First-principles data

We ran r²SCAN+rVV10 on Bi4As3S (Pm) and found that its E_form is -0.06 eV atom⁻¹.
We ran r2SCAN on a dilute Al solute in IrSn4 (P3121) (remark: it replaces Sn; with a chemical potential of 0.0 eV for the replaced atom) and found that its E_sol relative to the pure solute element is -0.38 eV.
When the BaW2O6 (001) surface (C2/m) is calculated with r2SCAN, the surface energy γ is 0.83 J m-2.
We ran r²SCAN+rVV10 on Ba2Ca2BiSbS (I4mm) and found that its slope of E_g versus pressure is -48.2 meV/GPa, its calculated band gap volume deformation potential is 1.82 eV, its calculated derivative of the smallest direct gap with respect to ln V is 1.82 eV and its inverse volume compressibility is 37.7 GPa.
We ran r²SCAN+rVV10 shifted to the HSE06 gap on Tl2HgSnBr4 (C2/m) and found that its index of refraction at 589 nm along a principal axis tilted 29° from a is 2.63, its refractive index n for 589 nm light polarised at 50° to the c axis is 2.76 and its refractive index along the b axis at 589 nm is 2.86.
When HfZr4N4 (I4/m) is calculated with r2SCAN, the elastic shear modulus is 123 GPa, the Young's modulus is 312 GPa, the Poisson's ratio σ is 0.27, the density is 8.29 g/cm³, the inverse volume compressibility is 223 GPa and the universal anisotropic index is 0.10.
When Y3Cu2Zn4 (C2/m) is calculated with r2SCAN, the zz component of the Cu electric-field-gradient tensor in its principal axis system is 6.76 ×10²¹ V/m², the Cu quadrupolar asymmetry parameter η_Q is 0.03, the unsigned quadrupole coupling constant (QCC) of Cu is 36.0 MHz and the max. NQR freq. (Cu) is 18.0 MHz.
We ran PBEsol on YScAu2Si2 (P3m1) (at 12 gigapascals) and found that its DOS within ~0.2 eV of E_F is 0.306 states/eV per atom.
We ran HSE06 on the SrGa2S4 (001) surface (Fddd) (half a plane of Sr termination above S, from the bulk band edges) and found that its surface EA is 1.02 eV.
We ran HSE06 on LiMnGeO4 (Imma) and found that its maximum magnitude of the atomic-sphere moment μ(Mn) is 3.35 μB.
We ran PBEsol+DMFT on CoCuAg (I4mm) (at 8 gigapascals) and found that its max. long-lived d moment (PM state) is 1.438 μB, its largest instantaneous d-shell magnetic moment is 1.773 μB and its quasi-particle mass in units of the bare band mass is 6.039.
When LaMg11Ag (C2/m) is calculated with r2SCAN, the Drude plasma energy ħΩ_p is 3.90 eV, the root-mean-square Fermi velocity is 5.83 ×10⁵ m/s, the product of electrical resistivity ρ and carrier mean free path λ is 20.6 ×10⁻¹⁶ Ω m², the lowest plasma frequency ω_p is 3.20 eV, the ω_p,max is 4.91 eV and the product of resistivity and electron mean free path along the most favourable axis is 13.8 ×10⁻¹⁶ Ω m².
We ran r2SCAN on La8Sn5S (I-4) and found that its average La Bader charge is 1.33 e, its average Sn Bader charge is -1.83 e and its average S Bader charge is -1.50 e.
When HfFe4Ag (F-43m) is calculated with r2SCAN, the interband part of Im ε(ω) at a photon energy of 3 eV is 13 and the interband part of Im ε(ω) at a photon energy of 5 eV is 8.7.
When LiCl(100) deposited on K2PdCl4(001) is calculated with r²SCAN+rVV10, the work of separation per unit area is 0.143 J m-2, the shortest nearest-neighbor distance across the interface is 3.19 Å and the interface dipole Δ is 0.200 eV.
When La2Zn2Ge (C2/m) is calculated with r2SCAN, the average Bader volume of La is 25.7 Å³, the average Bader volume of Zn is 23.9 Å³ and the average Bader volume of Ge is 27.1 Å³.
When Cu5Sc5O13 (P1) is calculated with r2SCAN, the elastic shear modulus is 62.7 GPa, the Young's modulus is 165 GPa, the Poisson's ratio σ is 0.32, the density is 4.69 g/cm³, the inverse volume compressibility is 147 GPa and the universal anisotropic index is 0.43.
We ran r²SCAN+U on Mn3Al4Cr2O12 (C2/m) and found that its E(VB) − E(VB−1) in the spin channel of the valence-band maximum is 0.00 eV.
When Na3IF2 (P-3m1) is calculated with HSE06, the frequency of the lowest Γ-point optical mode (negative values denote imaginary frequencies) is 63.82 cm⁻¹.
We ran r2SCAN on Pd4Ag3Ga (I4/mmm) and found that its E_form is -0.26 eV atom⁻¹.
When CdZnSSe (P3m1) is calculated with DD-RSH-CAM, the calculated band gap is 2.78 eV. As measured, Cd0.5Zn0.5S0.5Se0.5 (wurtzite, P63mc) has a band gap of 2.43 eV (film, 300 K, optical transmission).
We ran r2SCAN on TiPt3 (P6_3/mmc) and found that its product of resistivity and electron mean free path along the least favourable axis is 74.0 ×10⁻¹⁶ Ω m².
We ran r2SCAN on the Pd2TiO6 (100) surface (Cmmm) and found that its work function Φ is 7.17 eV.
When maleevite (BaSi2B2O8) is calculated with r2SCAN, the centre of the most intense infrared absorption band is 928 cm⁻¹, the I_IR of the strongest band is 1925 km/mol, the total infrared intensity is 11566 km/mol and the highest polar LO phonon frequency is 1218 cm⁻¹.
We ran r2SCAN on CoNi4Al5 (P4/mmm) and found that its elastic shear modulus is 93.2 GPa, its Young's modulus is 238 GPa, its Poisson's ratio σ is 0.28, its density is 6.10 g/cm³, its inverse volume compressibility is 177 GPa and its universal anisotropic index is 1.3.
We ran r²SCAN+rVV10 on RbK2MgBr5 (Immm) and found that its m_e* is 0.37 mₑ.
When Ag2SiSeS2 (Cmc21) is calculated with r2SCAN, the density is 4.74 g/cm³, the formation energy with respect to competing phases is 38 meV/atom and the cohesive energy is 3.55 eV atom⁻¹.
We ran r²SCAN shifted to the HSE06 gap on Pb2V2O7 (P21/c) and found that its long-wavelength limit of the optical refractive index n_∞ is 2.20, its high-frequency dielectric constant is 4.83, its index of refraction at 589 nm is 2.28, its double refraction at long wavelengths is 0.034, its birefringence Δn at 589 nm is 0.047 and its constringence is 20. Experiment gives it a size of the birefringence of 0.279 (chervetite, single crystal, at 589 nm).
When InP (Cmc2_1) is calculated with LAK, the calculated band gap is 1.64 eV. As measured, InP (zincblende, F-43m) has a band gap of 1.34 eV (300 K, direct).
We ran r²SCAN+rVV10 on CsTbZnSe3 (Cmcm) (remark: 4f levels left out) and found that its energy above the convex hull is 0.0 meV/atom and its density is 5.54 g/cm³. When CsTbZnSe3 (Cmcm) is measured, the density is 5.493 g/cm³ (orthorhombic, 153 K, X-ray density).
We ran r²SCAN+rVV10 on the MgMnGa4Se8 (100) surface (P-4) (Se termination above half a plane of Se and MnGa2 and, on the other side, Se termination above half a plane of Se and MgGa2) and found that its mean E_surf is 0.68 J m-2, its position of filled surface states above the valence band edge is 0.71 eV and its isotropic part of the mean tensile surface stress is 0.1 N/m.
We ran B3LYP on TeSe2 (C2) (-2.25% (010) biaxial strain, out-of-plane dimension fixed) and found that its calculated band gap is 1.55 eV.